{"compound": "monoclinic Hg2Mg2TeSe3", "space_group": "C2, no. 5", "method": "HSEsol", "remark": "without LO-TO splitting", "highest optical phonon frequency at Γ [cm-1]": 291}
{"compound": "cubic AlCo2W", "space_group": "Fm-3m, no. 225", "method": "SevenNet-l3i5 (machine-learned potential)", "remark": "without LO-TO splitting", "highest optical phonon frequency at Γ [cm-1]": 169}
{"compound": "NaHSeO4", "space_group": "P21/c", "method": "r²SCAN", "remark": "without LO-TO splitting", "highest optical phonon frequency at Γ [cm-1]": 3145}
{"compound": "rhombohedral Bi2SeS2", "space_group": "R-3m, no. 166", "method": "r²SCAN+rVV10", "remark": "without LO-TO splitting", "highest optical phonon frequency at Γ [cm-1]": 260}
{"compound": "tetragonal Sc4SiSe3", "space_group": "I4/mmm, no. 139", "method": "PBEsol", "remark": "without LO-TO splitting", "highest optical phonon frequency at Γ [cm-1]": 360}
{"compound": "Pb3MgSe2Te2", "space_group": "R3m", "method": "GFN1-xTB (tight binding)", "remark": "without LO-TO splitting", "highest optical phonon frequency at Γ [cm-1]": 222}
{"compound": "rhombohedral Ba2NF", "space_group": "R-3m, no. 166", "system": "at 2 GPa", "method": "PBEsol", "remark": "without LO-TO splitting", "highest optical phonon frequency at Γ [cm-1]": 398}
{"compound": "trigonal Ga5InAs3Sb3", "space_group": "P3m1, no. 156", "system": "+0.8% isotropic strain within the (0001) plane", "method": "PBEsol", "remark": "without LO-TO splitting", "highest optical phonon frequency at Γ [cm-1]": 250}
{"compound": "rhombohedral AlLaPAs", "space_group": "R3m, no. 160", "method": "rev-vdW-DF2", "remark": "without LO-TO splitting", "highest optical phonon frequency at Γ [cm-1]": 410}
{"compound": "beta-quartz SiO2", "method": "r²SCAN", "remark": "has imaginary modes; without LO-TO splitting", "highest optical phonon frequency at Γ [cm-1]": 1206, "measured": "SiO2 (rutile (stishovite), P42/mnm): highest zone-centre phonon 967 cm⁻¹ (Raman scattering)"}
{"compound": "LaPtPO", "space_group": "P4/nmm", "method": "MACE-MPA-0 (machine-learned potential)", "remark": "doubtful: it relaxed to a cell whose proportions differ from the given one's by over 8%; without LO-TO splitting", "highest optical phonon frequency at Γ [cm-1]": 417}
{"compound": "La4Te3S4", "space_group": "C2/m", "method": "r²SCAN+rVV10", "remark": "without LO-TO splitting", "highest optical phonon frequency at Γ [cm-1]": 300}
{"compound": "ZrPtSn", "space_group": "P-62m", "method": "PBEsol", "remark": "without LO-TO splitting", "highest optical phonon frequency at Γ [cm-1]": 205}
{"compound": "monoclinic Pb2SeO4F2", "space_group": "C2/c, no. 15", "method": "r²SCAN", "remark": "without LO-TO splitting", "highest optical phonon frequency at Γ [cm-1]": 864}
{"compound": "Cs2MgGeCl6", "space_group": "Fm-3m", "method": "r²SCAN", "remark": "without LO-TO splitting", "highest optical phonon frequency at Γ [cm-1]": 270}
{"compound": "trigonal In3Pt2Co", "space_group": "P-3m1, no. 164", "method": "PET-OMat-S (machine-learned potential)", "remark": "without LO-TO splitting", "highest optical phonon frequency at Γ [cm-1]": 151}
{"compound": "orthorhombic YMgNO", "space_group": "Pmc2_1, no. 26", "method": "MACE-MPA-0 (machine-learned potential)", "remark": "without LO-TO splitting", "highest optical phonon frequency at Γ [cm-1]": 514}
{"compound": "tetragonal GaLa5Te8", "space_group": "I-4, no. 82", "method": "r²SCAN+rVV10", "remark": "without LO-TO splitting", "highest optical phonon frequency at Γ [cm-1]": 134}
{"compound": "monoclinic SnPb2MgS4", "space_group": "P2/m, no. 10", "system": "+2.4% axial strain in the [100] direction", "method": "r²SCAN", "remark": "without LO-TO splitting", "highest optical phonon frequency at Γ [cm-1]": 247}
{"compound": "hexagonal VZrHfN3", "space_group": "P-6m2, no. 187", "method": "PET-MAD-S 1.6 (machine-learned potential)", "remark": "without LO-TO splitting", "highest optical phonon frequency at Γ [cm-1]": 707}
{"compound": "CdSnO3", "space_group": "R3c", "method": "PBEsol", "remark": "without LO-TO splitting", "highest optical phonon frequency at Γ [cm-1]": 676}
{"compound": "trigonal Rb2CsBr3", "space_group": "P-3m1, no. 164", "method": "PET-MAD-S 1.6 (machine-learned potential)", "remark": "without LO-TO splitting", "highest optical phonon frequency at Γ [cm-1]": 107}
{"compound": "Cd3MgTe4", "space_group": "P-4m2", "method": "PBEsol", "remark": "without LO-TO splitting", "highest optical phonon frequency at Γ [cm-1]": 265}
{"compound": "6H-WCr2Ba3O9", "space_group": "P6_3/mmc, no. 194", "method": "r²SCAN+U", "remark": "without LO-TO splitting", "highest optical phonon frequency at Γ [cm-1]": 817}
{"compound": "tetragonal Zn4SSe2Te", "space_group": "P-4m2, no. 115", "method": "GAM", "remark": "without LO-TO splitting", "highest optical phonon frequency at Γ [cm-1]": 259}
{"compound": "rhombohedral NdTlTe2", "space_group": "R-3m, no. 166", "method": "r²SCAN+rVV10", "remark": "without LO-TO splitting", "highest optical phonon frequency at Γ [cm-1]": 142}
{"compound": "L12-ordered Pt3Co", "method": "r²SCAN", "remark": "without LO-TO splitting", "highest optical phonon frequency at Γ [cm-1]": 198}
{"compound": "rhombohedral CdHg4SeTe4", "space_group": "R3m, no. 160", "system": "+1.2% shear, axes [11-20] and [0001]", "method": "r²SCAN", "remark": "without LO-TO splitting", "highest optical phonon frequency at Γ [cm-1]": 159}
{"compound": "tetragonal GaPt5P", "space_group": "P4/mmm, no. 123", "system": "-3% axial strain in the [110] direction", "method": "PBEsol", "remark": "without LO-TO splitting", "highest optical phonon frequency at Γ [cm-1]": 374}
{"compound": "orthorhombic RhOF", "space_group": "Pmmn, no. 59", "method": "r²SCAN+rVV10", "remark": "without LO-TO splitting", "highest optical phonon frequency at Γ [cm-1]": 613}
{"compound": "tetragonal ordered MgS0.5Te0.5", "space_group": "I-42d, no. 122", "system": "at 2 GPa", "method": "PBEsol", "remark": "without LO-TO splitting", "highest optical phonon frequency at Γ [cm-1]": 358}
{"compound": "tetragonal ordered La5Mg0.5Cd0.5", "space_group": "I4/mmm, no. 139", "method": "MACE-MPA-0 (machine-learned potential)", "remark": "without LO-TO splitting", "highest optical phonon frequency at Γ [cm-1]": 189}